DFT (r2SCAN) predicts that the (010) surface of Ca2RuO4 in Pbca (ending in O over Ca) has a surface energy γ of 1.17 J/m^2.
GAM gives Hf3ScAs2 in #115 an electronic DOS in a window of about ±0.2 eV centered on the Fermi energy of 0.638 states/eV per atom.
r2SCAN+rVV10 gives amorphous germanium-arsenic-tellurium-selenium (28 at.% Ge, 31 at.% As, 16 at.% Te and 25 at.% Se) (remark: a learned potential made the glass) a dens. of 4.830 g cm⁻³, a Young's modulus of 24.937 GPa, a mean number of nearest neighbours of 2.887, an average nearest-neighbor bond length of 2.496 Å and a formation energy relative to the pure elements of -0.014 eV atom⁻¹.
DFT (r2SCAN) gives Y3TaPt12 in #123 an imaginary part of the dielectric constant due to interband transitions at 0.5 eV of 16, an imaginary part of the dielectric constant due to interband transitions at 0.75 eV of 14, an imaginary part of the dielectric constant due to interband transitions at 1 eV of 17, an imaginary part of the dielectric constant due to interband transitions at 1.25 eV of 26, an imaginary part of the dielectric constant due to interband transitions at 1.5 eV of 22 and an imaginary part of the dielectric constant due to interband transitions at 2 eV of 32.
DFT (r2SCAN) predicts that SrAu2Ga in #166 has a basal-plane resistivity due to electron-phonon scattering at room temperature of 12.98 μΩ·cm, a c-axis electron-phonon resistivity at room temperature of 104.1 μΩ·cm, an electron-phonon coupling constant λ of 0.682 and an average distance an electron travels between collisions at room temperature of 6.738 nm.
r2SCAN+rVV10 gives I-42m Zr3GeO8(103) on Pm-3m NiAl(110) (remark: this method missed its lab check) a film electronic permittivity (out-of-plane) of 4.68.
r2SCAN+rVV10 predicts that Ag2RuBr4F2 in #12 has a heat of formation of -0.79 eV atom⁻¹.
DFT (r2SCAN) gives Ag8Te2S in #12 a Fermi-level density of states of 0.29 per eV per atom.
DFT (r2SCAN) gives V3NiAl2C in #227 (remark: metallic, and in good metals electrons carry most of the heat) a B/G ratio of 1.37, a longitudinal elastic wave velocity (vl) of 8.44 km/s, a transverse sound velocity of 5.13 km/s, a mean sound speed of 5.67 km/s, a Debye temperature (ΘD) of 740 K and a κph,min of 2.0 W/mK.
r2SCAN+U predicts that dinickel orthosilicate spinel has a slope of wavenumber versus pressure for the highest mode at the Brillouin zone centre of 4.35 cm⁻¹ per GPa, a Grüneisen constant of the highest-wavenumber vibration at the Brillouin zone centre of 1.17, a pressure coefficient of the highest-frequency Raman mode of 4.35 cm⁻¹ per GPa, a lowest Grüneisen coefficient of Brillouin-zone-centre vibrations with frequencies exceeding 50 cm⁻¹ of 0.70, a hydrostatic bulk modulus of 225 GPa and a maximum phonon frequency ω_max at the Gamma point (no NAC) of 838 1/cm. As measured, it has a highest zone-centre phonon of 848 cm⁻¹ (Raman).
hybrid DFT (HSE06) gives YScAg2 in #225 a K0 of 74 GPa.
DFT (r2SCAN) gives Y2TiPt3Al4 in #115 a crystallographic density Dx of 8.18 g cm⁻³.
DFT (r2SCAN) predicts that AlN in P42/mnm has a K0 of 199 GPa. When AlN (wurtzite, P63mc) is measured, the bulk modulus is 220 GPa.
hybrid DFT (HSE06) gives an As–Ga defect pair (As_Si–Ga_Si) in zinc-blende Si0.5Ge0.5 (ordered alloy) (remark: As_Si–Ga_Si(0) can rearrange into a lower defect; shallow levels aren't counted) an only thermodynamically stable charge state of 0 e.
PBE0 gives a N–vacancy defect pair (N_O–V_In) in indium gallium zinc oxide in #10 (ordered alloy) (remark: N_O–v_In(+2) may not be converged; the host may rearrange around N_O(+2); the host may rearrange around v_In(0)) an association energy for (N_O–V_In)^2+ formed from N_O^2+ + V_In^0 (> 0 is attractive) of 5.99 eV.
DFT (r2SCAN) predicts that Zn2GeTe4 in #82 (remark: doubtful) has a CBM effective mass of 0.40 m_0.